crystal & symmetry & case & functional & remark & result & experiment \\
\hline
WMo & Cmme & - & r2SCAN & - & shear modulus μ 144 GPa; Young's modulus of elasticity 372 GPa; Poisson ratio (ν) 0.29; calculated density 14.7 g/cm^3; bulk modulus B 296 GPa; universal anisotropy index A^U 0.10 & - \\
Ce3MgAlS7 & P6_3, No. 173 & - & r2SCAN & - & cerium 5d occupation number per atom 1.7; cerium 4f occupation number per atom 1.2; DOS-weighted average of E − E_VBM over occupied Ce 4f states -0.26 eV; aluminum 3p occupation number per atom 1.6; sulfur 3p occupation number per atom 4.8; DOS-weighted average of E − E_VBM over occupied S 3p states -3.12 eV & - \\
BeCd3Te3Se & R3m, No. 160 & - & r2SCAN & - & m_e* 0.13 m₀ & - \\
MgP2O6 & C2/c & (100) surface, ending in 2 O over P and O, from the bulk band edges & r2SCAN & - & surface electron affinity χ 4.57 eV & - \\
NaMoCl6 & R-3, No. 148 & neutral Na-on-Mo antisite, simulation box of 32 atoms & MS-B86bl & - & density of electronic states g(E) within roughly 0.4 eV on either side of the Fermi level 0.499 states/eV per atom; spin polarization near E_F -55.95 %; net spin magnetisation per cell 1 μ_B; largest on-site spin moment 0.289 μ_B & - \\
Bi2MgRuO6 & P2_1/c, No. 14 & - & r2SCAN & One compound that might be among its lowest competing phases, Bi15Ru16O55 (from the Materials Project, space group Cm, with 172 atoms in its primitive cell), went uncalculated, so the energy above the hull may be too low & E_hull 24 meV atom⁻¹ & - \\
GaBNSb & Pmc21 & - & HSE12 & - & volume per atom 17.2 A^3/atom & - \\
TiN(100) [Fm-3m] on an AgInTe2(001) [I-42d] substrate & - & - & r2SCAN+rVV10 & this method failed a lab check: work of separation & separation work 0.806 J/m² & - \\
CuCo5 & Cmmm, No. 65 & biaxially strained by +1.5% in the (100) plane & MEAM (force field) & - & energy relative to the unstrained structure 4.337 meV atom⁻¹; average in-plane stress (tensile positive) 3.889 GPa & - \\
TaNb2B4(001) & Immm, No. 71 & outermost layer Nb, subsurface B & r2SCAN & - & surface energy γ 3.20 J/m² & - \\
LiBr2 & P-1, No. 2 & - & HSE06 & - & theoretical direct gap E_g,dir 3.119 eV & - \\
CaAgTeF & P4/nmm, No. 129 & - & r2SCAN & - & electron DOS effective mass 0.28 m₀; N_C (300 K) 3.7e+18 cm^-3; energy difference between the first and second conduction bands 1.33 eV; effective mass of holes 0.65 m₀; hole density-of-states effective mass 7.9 m₀; VB effective density of states at 300 K 5.6e+20 cm^-3 & - \\
Na2AcScTe4 & P2/m, No. 10 & - & r2SCAN+rVV10 & - & E_hull 49 meV atom⁻¹; cohesive energy per atom 4.02 eV per atom; calculated density 5.27 g/cm^3; heat of formation with spin-orbit effects included -1.474 eV per atom & - \\
ZnBe2Se3 & Cc, No. 9 & - & r2SCAN & - & electron polaron coupling constant α 0.553; electron polaron binding energy E_p 26 meV; polaronic electron mass 0.41 m₀; Fröhlich polaron coupling constant for holes 0.727; polaronic binding energy of a hole 35 meV; average LO phonon energy 47 meV & - \\
Ba6GeO2 & C2/m, No. 12 & - & r2SCAN+rVV10 & - & bare plasma frequency ω_pl 1.03 eV; root mean square (RMS) electron velocity on the Fermi surface 2.72 ×10⁵ m/s; ρλ 132 ×10⁻¹⁶ Ω m²; smallest principal plasma frequency 0.72 eV; maximum Drude plasma frequency 1.18 eV; product of resistivity and electron mean free path along the most favourable axis 103 ×10⁻¹⁶ Ω m² & - \\
Ti4CoNiAl5 & Pm, No. 6 & under biaxial strain of -3% in the (010) plane, other dimensions fixed & HSE06 & - & density of electronic states g(E) within roughly 0.4 eV on either side of the Fermi level 0.365 states/eV per atom; energy relative to the unstrained structure 29.48 meV atom⁻¹; average in-plane stress (tensile positive) -11.07 GPa & - \\
TiNiC & P-62m & - & HSE06 & - & density of electronic states g(E) within roughly 0.2 eV on either side of the Fermi level 0.107 states/eV per atom & - \\
VCo & Pm-3m, No. 221 & in the VRu lattice & PBEsol+DMFT & - & maximum PM-phase persistent d-shell moment 1.023 μ_B; largest instantaneous d-shell magnetic moment 2.086 μ_B; quasiparticle mass enhancement 2.815 & - \\
Zr3SeS5 & R3, No. 146 & biaxially strained by +0.5% in the (0001) plane & rVV10 & - & frequency of the lowest Γ-point optical mode (negative values denote imaginary frequencies) 58.89 cm^-1 & - \\
SrCa2As2 & P-3m1, No. 164 & biaxially strained by -2.4% in the (0001) plane & r2SCAN+D3(BJ)-ATM & - & frequency of the lowest Γ-point optical mode (negative values denote imaginary frequencies) 99.82 cm^-1; one-third of the trace of the high-frequency dielectric tensor 6.399; directionally averaged long-wavelength refractive index 2.530; n_e − n_o 0.068 & - \\
C8H10Br2 & C2/c & - & r2SCAN+rVV10 & - & electron DOS effective mass 5.5 m₀; N_C (300 K) 3.2e+20 cm^-3; energy difference between the first and second conduction bands 0.01 eV; effective mass of holes 4.8 m₀; hole density-of-states effective mass 6.6 m₀; VB effective density of states at 300 K 4.2e+20 cm^-3 & - \\
Ru5Rh & Cm & - & r2SCAN & - & C44 187 GPa; C55 206 GPa; C66 177 GPa; C15 -37.8 GPa; C25 4.9 GPa; C35 5.7 GPa & - \\
Ag5Cr2F12 & C2/m, No. 12 & - & r2SCAN+U & - & Curie-Weiss temperature θ_CW 21 K & - \\
Pb2HfTiO6 & I4mm, No. 107 & - & r2SCAN & - & m_e* 1.10 m₀ & - \\
V2NiAs & P2_1/m, No. 11 & - & r2SCAN & - & d_avg (V site to first-shell neighbours) 2.641 Å & - \\
BaAl4O7 & Pnma, No. 62 & - & r2SCAN & - & largest linear electro-optic coefficient 0.00 pm/V; largest product of the cubed refractive index and the Pockels coefficient 0.00 pm/V; highest n³r normalized by the relative permittivity in the field direction 0.00 pm/V & - \\
Mn3Pt & Pm-3m, No. 221 & - & LDA & not the ground state & theoretical VBM–CBM gap 0.00 eV & Mn3Pt (cubic L1_2, Pm-3m): band gap = 0 eV (metallic, no gap) \\
Cu2MoTe4 & I-42m, No. 121 & - & r2SCAN+rVV10 & - & pressure derivative of the band gap -94.1 meV/GPa; theoretical hydrostatic deformation potential of the gap (dE_g/dlnV) 2.38 eV; theoretical direct-gap volume deformation potential a_V 2.34 eV; bulk modulus B 25.3 GPa & - \\
Cu(O2)F2 & C2/m, No. 12 & - & HSE06 & - & theoretical minimum direct band gap 3.83 eV & - \\
Hf2Rh5Sn & Pbam, No. 55 & - & r2SCAN & - & Hf 5d partial density of states at the Fermi level per eV per Hf atom 0.13; Rh 4d partial density of states at the Fermi level per eV per Rh atom 0.57; Sn 5s partial density of states at the Fermi level per eV per Sn atom 0.014; Sn 5p partial density of states at the Fermi level per eV per Sn atom 0.12 & - \\
CaY2Au3 & P4/mmm, No. 123 & - & r2SCAN & - & ρλ along the worst axis 16.3 ×10⁻¹⁶ Ω m² & - \\
Y3NiGe3 & C2/m, No. 12 & - & r2SCAN & - & unscreened Drude ħω_p 2.38 eV; unscreened plasma energy (minimum over polarisation directions) 2.24 eV; lowest plasmon energy 15.26 eV; fraction of incident sunlight absorbed by an opaque specimen 52 %; VLT (10 nm film) 32 %; spectral width of the hyperbolic regime 0.00 eV & - \\